crystal, space group, case, functional, result, lab value
hexagonal Cs₆NaSbTe, #174, -, r2SCAN, mass density 3.23 g/cm3; energy relative to competing phases 34 meV atom⁻¹; cohesive energy E_c 1.74 eV per atom, -
PtTe, P-6m2, -, PBE, V/N 23.4 A^3/atom, PtTe (P63/mmc): volume = 19.93 Å³/atom (diffraction)
hexagonal bismuth telluride chloride (BiTeCl), #186, -, vdW-DF3-opt2, mass density 6.29 g/cm3; energy relative to competing phases -36 meV atom⁻¹, -
monoclinic CaGeSiO₅, #15, -, r2SCAN, mass density 4.24 g/cm3; energy relative to competing phases -9 meV atom⁻¹; cohesive energy E_c 5.85 eV per atom, -
cubic LiYRh₄, #216, -, anisotropic Eliashberg theory in r²SCAN, anisotropic Eliashberg T_c (r2SCAN) 16.9 K, -
hexagonal BaTc₃As₃, #176, -, "the learned potential PET-MAD, at its own relaxed structure and not DFT's", mean atomic volume of the MLFF-optimized structure 21.97 A^3/atom; MLFF-predicted E_form after MLFF relaxation -0.640 eV per atom; ΔE_MLIP vs. competing phases (all phases MLIP-relaxed) -93 meV atom⁻¹, -
monoclinic lithium perrhenate (LiReO₄), #12, -, r2SCAN, mass density 5.21 g/cm3; energy relative to competing phases 11 meV atom⁻¹; cohesive energy E_c 5.40 eV per atom, LiReO4 (phase not stated): density = 4.61 g/cm³
trigonal TiSi₂C₃, #156, +1.5% biaxial strain in the (0001) plane, PBEsol, calculated energy band gap 1.25 eV, -